Measured properties

- CuH14C4N2Cl4 (P21/c, Z = 2, 295 K, diffraction): cell volume (lab-measured) 519.1 Å³